Simulation summary

LAK predicts that a neutral Al antisite on the In site (Al_In) in AlInSc₂N₄ (space group Cmmm) (48-atom host supercell, chemical potentials taken from the elemental phases) (remark: doubtful: it includes the strain energy of another functional's geometry) has a defect formation energy of -2.26 eV.
r2SCAN+U gives copper manganite (CuMn₂O₄) (space group Imma) a me* along c of 0.39 m₀, an electron effective mass along [100] of 0.43 m₀ and an electron mass parallel to the b-axis of 0.80 m₀.
r2SCAN with HSE06 band edges predicts that Si(110) with a PdPb₂ overlayer (remark: this method failed its lab check) has an n-SBH of 0.66 eV and a p-SBH of 0.46 eV.
r2SCAN+rVV10 predicts that CaSrLi₂Cl₆ (space group R3) has an average volume per atom of 23.6 Å³ per atom.
r2SCAN meta-GGA predicts that TaHfSc₂C₄ (space group P2/m) has a Sc 3d PDOS at EF (states/eV/Sc atom) of 0.21, a Hf 5d PDOS at EF (states/eV/Hf atom) of 0.14, a Ta 5d PDOS at EF (states/eV/Ta atom) of 0.15 and a C 2p PDOS at EF (states/eV/C atom) of 0.42.
r2SCAN with HSE06 band edges predicts that C on O's site in MgTe2O5 (space group Pbcn) (site 4c at 0 0.44 0.25, in the growth that favours it most) (remark: further charges may be stable) has a formation energy at the VBM for charge state +4 of 3.08 eV, a formation energy at the VBM for charge state +3 of 3.38 eV, a formation energy at the VBM for charge state +2 of 3.69 eV, a formation energy at the VBM for charge state +1 of 4.95 eV, a formation energy at the VBM for charge state 0 of 6.62 eV and a formation energy at the VBM for charge state -1 of 7.23 eV.
r2SCAN meta-GGA gives Pd3AuAl2 (space group P21/m) (remark: metallic, and in good metals electrons carry most of the heat) a B/G of 2.87, a longitudinal speed of sound of 4.82 km/s, a speed of sound (transverse waves) of 2.35 km/s, an average speed of sound of 2.64 km/s, a ΘD of 320 K and a minimum lattice thermal conductivity of 0.88 W m⁻¹ K⁻¹.
r2SCAN meta-GGA predicts that RbKNaF4 (space group Cmc21) has an electron effective mass mn* (density of states) of 16 m₀, an electron effective density of states (Nc) at room temperature of 1.6e+21 per cm³, an effective hole mass of 11 m₀, a m*_DOS,h of 15 m₀, a valence band effective density of states Nv at room temperature of 1.5e+21 per cm³ and a splitting between the top valence band and the next same-spin band of 0.00 eV.
r2SCAN meta-GGA predicts that Au₅Pd₂Mn₂ (space group Cc) has a Mn 3d electron count per atom (filled states) of 5.4, a centre of gravity of the occupied Mn 3d states with respect to the Fermi energy of -3.58 eV, a Pd 4d electron count per atom (filled states) of 9.5, a centre of gravity of the occupied Pd 4d states with respect to the Fermi energy of -2.67 eV, an Au 5d electron count per atom (filled states) of 9.7 and a centre of gravity of the occupied Au 5d states with respect to the Fermi energy of -4.73 eV.
As measured, unstrained TaNO (C2/m) has a smallest direct gap of 2.59 eV (powder, optical). DD-r2SCANH gives gamma-TaNO (under biaxial strain of -1.6% in the (001) plane) a calculated smallest valence-to-conduction band gap at the same k-point of 3.927 eV.
r2SCAN meta-GGA gives RbH₃P₂O₆ (space group P-1) an εs of 8.0.
r2SCAN+rVV10 with HSE06 band edges gives a hexagonal GaN(10-10)/rhombohedral RbNdS₂(10-11) heterostructure (remark: 4f levels left out) a hole barrier from GaN into RbNdS₂ of 0.0690 eV and an electron barrier from RbNdS₂ into GaN of 0.193 eV.
HSE06 hybrid DFT predicts that zinc aluminate spinel (uniaxially strained by -0.5% along [110]) has a calculated smallest valence-to-conduction band gap at the same k-point of 5.952 eV, a mh* (harmonic average over directions) of 0.928 m₀, a strain-induced change in total energy of 0.266 meV per atom and a stress along the uniaxial loading direction (positive for tension) of -1.528 GPa.
r2SCAN+rVV10 predicts that PuUBa₂S₆ (space group P2₁/c) has a formation energy from the elements of -2.15 eV atom⁻¹.
HSE06 with spin–orbit coupling gives electrons in CoGeS (space group P21/c) a S (300 K, doping 1e+18 cm⁻³) of -668 uV/K, a S (300 K, doping 1e+19 cm⁻³) of -474 uV/K, a S (300 K, doping 1e+20 cm⁻³) of -278 uV/K and a S (300 K, doping 1e+21 cm⁻³) of -99 uV/K.
r2SCAN with the RPA's correction gives a neutral O vacancy in AgO (space group P21/c) a RPA-corrected oxygen vacancy formation energy of 1.09 eV.
r2SCAN meta-GGA gives Pd₂GdO₄ (space group I4₁/a) a net magnetic moment μ of 0.00 μB per atom.
r2SCAN meta-GGA predicts that calcium pyrovanadate (Ca₂V₂O₇) (space group C2/m) (remark: doubtful) has a conduction-band effective mass of 2.07 m₀.
r2SCAN meta-GGA predicts that a-Hf₀.₄Zr₀.₃₆Al₀.₂₄OxNy (N/(N+O) = 0.08) (remark: a learned potential made the glass) has a static relative permittivity εr of 18.266.
r2SCAN meta-GGA gives Zn₂PdLa₆ (space group P-62m) a crystal density of 6.75 g/cc.
HSE06 hybrid DFT predicts that CaGd2O4 (space group Fd-3m) has a calculated lowest direct bandgap of 5.49 eV.
r2SCAN meta-GGA gives BeCaCl₄ (space group I4₁/amd) an in-plane (ab) electron effective mass of 2.1 m₀ and a me* along c of 17 m₀.
rev-vdW-DF2 predicts that CuRu₄Ti₃ (space group R-3m) (lattice parameters set to Ti₃Ru₄Al values) has a calculated electronic band gap of 0.00 eV.
HSE06 hybrid DFT predicts that MgHgBeS3 (space group Imm2) (-3% biaxial strain in the (001) plane) has a cell parameter a of 3.682 Å, a lattice parameter b of 3.704 Å, a c of 17.55 Å, a crystal density of 4.579 g/cc, a mean nearest-neighbour (NN) spacing of 2.297 Å and a shortest bond length from Hg to its first coordination sphere of 2.522 Å.